Formula  Space group  Method  V0 (MLIP-relaxed structure) [Å3/atom]  Formation energy from a machine learning potential at its own optimized geometries [eV/atom]  Formation energy with respect to competing phases, with relaxations and energies from the same ML interatomic potential [meV/atom]  experimental value
AuVO4  C2/c  the learned potential PET-OMATPES, at its own relaxed structure and not DFT's  15.37  -1.420  18  -
PdFeW2  C2/c, monoclinic  the learned potential PET-OMATPES, at its own relaxed structure and not DFT's  14.85  -0.007  58  -
Mg3P2 (trimagnesium diphosphide)  R-3c, rhombohedral  the learned potential PET-MAD, at its own relaxed structure and not DFT's  20.84  -0.731  92  Mg3P2 (Ia-3): formation enthalpy -464 kJ/mol (298 K); Mg3P2 (Pn-3m): volume 20.75 Å³/atom (diffraction)